Computed values

formula, symmetry, system, method, V/N [Å^3/atom], lab value
LaIrF6, "Fm-3m, #225", -, DFT-r2SCAN, 20.2, -
PdAu8Al6, "R-3, #148", -, DFT-r2SCAN, 17.2, -
MoAl, "P-3m1, #164", -, DFT-r2SCAN, 15.1, -
Na8CaPd, "Cmcm, #63", -, revTPSS, 34.4, -
BaCoC2O6, R-3m, spins alternating (10-10) planes, DFT-r2SCAN, 12.2, -
Zr4Ga3Al, "Pmm2, #25", -, PET-OMat-S (machine-learned potential), 19.6, -
MgZn5O6, "P-3m1, #164", at 12 GPa, mBEEF, 9.3, -
Sr2Ca2Bi2S, "I4/mmm, #139", -4.5% uniaxial strain along [001], DFT-PBEsol, 31.8, -
SrCaZn2Cl8, I-4, -, DFT-HSE06, 24.8, -
Sr2Fe2OS2Cl2, "I4/mmm, #139", -, MACE-MPA-0 (machine-learned potential), 20.8, -
ScRhZnAu, Pmmm, -, DFT-r2SCAN, 15.9, -
CaPd3V4O12, "Im-3, #204", -, DFT-r2SCAN, 10.1, "volume 10.14 Å³/atom (300 K, diffraction)"
YInS2, R3m, -, DFT-PBEsol, 24.6, -
Lu3O, "P63/mcm, #193", -, DFT-PBEsol, 20.7, -
C12H12Cl12, P-1, -, r2SCAN+rVV10, 13.7, -
LiCoSe2, "P-3m1, #164", -, DFT-r2SCAN, 16.6, -
AgAlTe2, I-42d, -, optB88-vdW, 31.2, volume 29.31 Å³/atom (diffraction)
MnFe4Hg, Cmcm, -, DFT-r2SCAN, 14.0, -
Ta8Nb3, "C2/m, #12", -3% biaxial strain in the (001) plane, SevenNet-l3i5 (machine-learned potential), 18.2, -
Lu3InS, "Pm-3m, #221", -, PET-MAD-S 1.6 (machine-learned potential), 24.9, -
Mn5FeGe3, "P63/mcm, #193", -, DFT-r2SCAN, 13.8, -
SiGe, "P-6m2, #187", -0.75% biaxial strain in the (10-10) plane, Tersoff (force field), 21.0, -
Ac2Ge2Te, "R-3m, #166", -, r2SCAN+rVV10, 30.6, -
Y2Cu2Te, P-6m2, -, DFT-HSE06, 23.4, -
Na3Y2UTe6, "C2/m, #12", -, r2SCAN+rVV10, 31.8, -
YCu2Sn, "Fm-3m, #225", -, DFT-PBEsol, 17.4, -
C12H20S6, I41/a, -, r2SCAN+rVV10, 10.3, -
Pd3Al, "Pm-3m, #221", -, EAM (force field), 15.2, -
HfZr4S3Se7, P3m1, -, rVV10, 25.1, -
ditantalum nitride (Ta2N), "P-31m, #162", -, DFT-r2SCAN, 13.3, -
PuTeCl, P21/m, -, r2SCAN+rVV10, 32.3, -
YScTi4Co2, "Pm, #6", -, DFT-r2SCAN, 17.8, -